Simulation summary

Crystal  Symmetry  System  measured  Theory  Result
SiSe2  I-42d, tetragonal  -  SiSe2 (phase not stated): density = 3.665 g/cm³, cohesive energy = 3.61 eV per atom (heats of formation)  r²SCAN+rVV10  density 4.03 g/cc; decomposition energy (negative if stable) -500 meV atom⁻¹; energy of cohesion 3.91 eV atom⁻¹
LaCoN  P42/mmc, tetragonal  -  -  DFT (r2SCAN)  bulk elastic modulus 130 GPa
AlTaO4  C2/m, monoclinic  -  AlTaO4 (alumotantite, Pbcn): density = 7.47 g/cm³  DFT (r2SCAN)  density 6.41 g/cc; decomposition energy (negative if stable) 10 meV atom⁻¹; energy of cohesion 7.00 eV atom⁻¹
Hf2RuRh(1 1 0) surface  Fm-3m, cubic  film thickness 6.8 Å  -  DFT (r2SCAN)  E_vac − E_F 4.27 eV
NbPt2  -  (110)-oriented film, around 10 angstroms thick, outermost niobium swapped out for hafnium  -  hybrid DFT (HSE06)  electronic density of states near the Fermi level (within about 0.2 eV) 0.385 states/eV per atom
V2C on 6H-SiC(000-1)  -  -  -  DFT (r2SCAN)  interfacial energy σ 2.67 J/m2
Na3BO3  P63/m, hexagonal  -  Na3BO3 (P21/c): volume = 12.18 Å³/atom (diffraction)  DFT (r2SCAN)  average volume per atom 12.1 Å³/atom
TiPt2S2Se4  P3m1  -  -  r²SCAN+D3(BJ)  lowest optical phonon frequency at Γ (imaginary shown as negative) 21.62 cm^-1
Sn2O3  R-3  sheet, 2 layers  -  rVV10  cleavage energy E_cl 0.33 J/m2
PuNi3-type GdCo3  -  -  saturation moment per atom = 0.55 μB  DFT (r2SCAN)  magnetisation μ_0M 0.62 T; degree of spin polarisation at the Fermi energy 56 %
W(110) on C-ended Ti3AlC(001) (antiperovskite structure)  -  -  -  r²SCAN+rVV10  work of separation 4.77 J/m2; W_adh (upper limit 2 × metal surface energy) 4.77 J/m2; contact angle θ 77 °; equilibrium interfacial distance d_0 1.63 Å
CaScPd6  P4/mmm, tetragonal  -  -  DFT (r2SCAN)  intraband plasma frequency 4.20 eV; root mean square (RMS) electron velocity on the Fermi surface 3.76 ×10⁵ m/s; ρ_0 × λ 13.0 ×10⁻¹⁶ Ω m²; lowest free-carrier plasma energy 4.16 eV; maximum plasma energy ħω_p 4.22 eV; ρλ product along the best axis 12.9 ×10⁻¹⁶ Ω m²
YRuSi  Pnma  -  -  DFT (PBEsol)  average volume per atom 17.4 Å³/atom
W3MoTe2Se6  P-6m2, hexagonal  -  -  r²SCAN+rVV10  bulk elastic modulus 49 GPa
Li2CaPuCl8  P-1, triclinic  -  -  r²SCAN+U  average volume per atom 27.5 Å³/atom
Ti2MnCu  Fm-3m, cubic  -  -  DFT (r2SCAN)  per-atom electron population of the occupied Ti(3d) states 3.0; mean energy of the filled titanium 3d states measured from the Fermi level -1.84 eV; per-atom electron population of the occupied Mn(3d) states 6.1; mean energy of the filled manganese 3d states measured from the Fermi level -1.31 eV; per-atom electron population of the occupied Cu(3d) states 9.6; mean energy of the filled copper 3d states measured from the Fermi level -3.75 eV